Simulation summary

## Y3Au2 [P4/mbm]
r2SCAN meta-GGA results
volume: 25.3 Å³ per atom
lab value: volume 25.38 Å³/atom (293 K, diffraction)

## CuMo2SbO8 [C2/c]
HSE06 hybrid DFT results
electronic part of the relative permittivity (εel): 6.91
index of refraction: 2.63
optical anisotropy Δn: 0.308
reflectance R (hν < Eg): 0.201
electronic polarizability: 23.2 Å³ per formula unit

## V3Si/GaN(10-10) interface
r2SCAN meta-GGA results
interfacial energy: 1.96 J m⁻²

## BaPtBi [P213]
r2SCAN meta-GGA results
volume: 32.4 Å³ per atom

## C10H18N2S2 [C2/c]
r²SCAN+rVV10 results
main component Vzz of the EFG tensor at N: -6.57 ×10²¹ V/m²
η of the EFG at N: 0.08
size of the N NMR quadrupolar coupling CQ: 3.25 MHz
position of the highest-frequency peak in the nitrogen NQR spectrum: 2.50 MHz
main component Vzz of the EFG tensor at S: -20.2 ×10²¹ V/m²
η of the EFG at S: 0.87

## SrSc2Pt3 [P4/mmm]
r2SCAN meta-GGA results
remark: metallic, and in good metals electrons carry most of the heat
Pugh's ductility index (B/G): 2.80
longitudinal speed of sound: 3.79 km/s
vt: 1.87 km/s
Debye sound velocity vD: 2.10 km/s
TD: 231 K
κ_min: 0.57 W/mK

## WSSe on WS2
r²SCAN+rVV10 results
interfacial binding energy (Eb): 18.01 meV Å⁻²
d_interlayer: 3.519 Å
interface dipole energy: -0.042 eV

## LaHfTaIr2 [I-4m2]
r2SCAN meta-GGA results
minimum Hf–Ir interatomic distance: 2.62 Å
minimum Ta–Ir interatomic distance: 2.62 Å
minimum La–Ir interatomic distance: 3.45 Å

## FePt2 [I4/mmm]
r2SCAN meta-GGA results
net magnetization: 1.30 Bohr magnetons per atom

## Rb2PdI2Br4 [I4/mmm], electrons
HSE06 with spin–orbit coupling results
Seebeck coefficient S at T = 900 K and doping concentration 1e+18 cm⁻³: -535 uV/K
Seebeck coefficient S at T = 900 K and doping concentration 1e+19 cm⁻³: -395 uV/K
Seebeck coefficient S at T = 900 K and doping concentration 1e+20 cm⁻³: -213 uV/K
Seebeck coefficient S at T = 900 K and doping concentration 1e+21 cm⁻³: -62 uV/K

## Ba3Cu2O5 [Immm], (001) surface, ending in BaO over CuO
r2SCAN meta-GGA results
mean tensile surface stress (τ11 + τ22)/2: 1.8 N/m

## Sr2O(CN2) [R-3m], vacancy on the strontium sublattice (V_{Sr})
r²SCAN with HSE06 band edges results
(−/2−) level relative to the valence band maximum: 1.68 eV
(−/2−) level's depth below the conduction band minimum: 3.23 eV